Simulation summary

Compound & Space group & Case & measured & Method & Remark & Highest zone-center phonon frequency [cm⁻¹] \\
\hline
NaFe2(HPO4)(PO4) & P-1, triclinic & - & - & r2SCAN+U & without LO-TO splitting & 2976 \\
Pb5SSe3Te & I4mm & -0.75% uniaxial strain along [001] & - & PET-OMat-S (machine-learned potential) & without LO-TO splitting & 186 \\
Ag2CdSiS4 & I-42m, tetragonal & - & - & PET-MAD-S 1.6 (machine-learned potential) & without LO-TO splitting & 494 \\
AgAu2In & Cmc21 & - & - & SevenNet-0 (machine-learned potential) & doubtful: it relaxed to a cell whose proportions differ from the given one's by over 8%; without LO-TO splitting & 150 \\
MoGe & Pm-3m & on the lattice of MoSi & - & PBEsol & without LO-TO splitting & 240 \\
trogtalite (cobalt diselenide) & - & - & - & r2SCAN & without LO-TO splitting & 241 \\
chromium(II,III) fluoride & C2/c, monoclinic & - & - & r2SCAN+U & without LO-TO splitting & 625 \\
OsNO2F6 & Cmmm, orthorhombic & P = 6 GPa & - & CHGNet 0.3.0+D3(BJ) (machine-learned potential) & without LO-TO splitting & 2388 \\
Pd6Ge2Si & P-62m, hexagonal & - & - & PBEsol & without LO-TO splitting & 366 \\
CsCl-type LaZn & - & - & - & PBEsol & without LO-TO splitting & 122 \\
tantalum phosphide & I4_1md, tetragonal & under biaxial strain of +1.6% in the (001) plane & unstrained TaP (I41md): highest zone-centre phonon 411 cm⁻¹ (single crystal, Raman at room temperature) & r2SCAN & without LO-TO splitting & 406 \\
Ni3VO4(AsO4) & C2/m, monoclinic & - & - & r2SCAN+U & without LO-TO splitting & 875 \\
Tl2PbMo2O8 & R-3m & - & - & r2SCAN & has imaginary modes; without LO-TO splitting & 923 \\
Ca3Mg2Fe(CO3)6 & P-1 & - & - & r2SCAN+U & without LO-TO splitting & 1557 \\
ThRhGa & P-62m, hexagonal & - & - & r2SCAN & without LO-TO splitting & 209 \\
LiYSSe & R3m, rhombohedral & - & - & PET-OMat-S (machine-learned potential) & without LO-TO splitting & 286 \\
Mn2FeCoP4 & I-4, tetragonal & - & - & SevenNet-0 (machine-learned potential) & doubtful: it relaxed to a cell whose proportions differ from the given one's by over 8%; without LO-TO splitting & 388 \\
Ga2AlBAs4 & P3m1, trigonal & - & - & PBEsol & without LO-TO splitting & 599 \\
Cs2AuRhCl6 & Fm-3m, cubic & - & - & PET-OMat-S (machine-learned potential) & without LO-TO splitting & 255 \\
LuInGa2N4 & P3m1, trigonal & - & - & r2SCAN & without LO-TO splitting & 684 \\
BePb4SSe4 & R3m, rhombohedral & - & - & r2SCAN & without LO-TO splitting & 384 \\
Cu2Sb-type MnAlGe & P4/nmm & +1% uniaxial strain along [001] & - & SevenNet-0 (machine-learned potential) & without LO-TO splitting & 296 \\
TiCuZnCd & Pmmm & on the lattice of TiCuZnAl & - & PET-OMAD-S (machine-learned potential) & without LO-TO splitting & 302 \\
PbPr2Sc2O7 & I4/mmm & - & - & MACE-MPA-0 (machine-learned potential) & without LO-TO splitting & 641 \\
PbSiS4 & I-4, tetragonal & - & - & r2SCAN & without LO-TO splitting & 531 \\
GaAl4N5 & Imm2, orthorhombic & - & - & SG4 & without LO-TO splitting & 777 \\
TiSnSe2Te2 & C2/m, monoclinic & - & - & PET-MAD-S 1.6 (machine-learned potential) & doubtful: it relaxed to a cell whose proportions differ from the given one's by over 8%; without LO-TO splitting & 268 \\
copper(II) oxide & P4_2/mmc, tetragonal & - & CuO (monoclinic (tenorite), C2/c): highest zone-centre phonon 625 cm⁻¹ (powder, 300 K, Raman spectroscopy) & PBEsol+U & without LO-TO splitting & 618 \\
LaZr2Ir2 & I4/mmm, tetragonal & P = 2 GPa & - & HSE06 & without LO-TO splitting & 233 \\
KNa2As & Fm-3m, cubic & - & - & PBEsol & without LO-TO splitting & 161 \\
RbGaH2AsO4F3 & C2/c, monoclinic & - & - & r2SCAN & without LO-TO splitting & 3225 \\
Ca3NbAu4 & P4/mmm, tetragonal & - & - & r2SCAN & without LO-TO splitting & 199 \\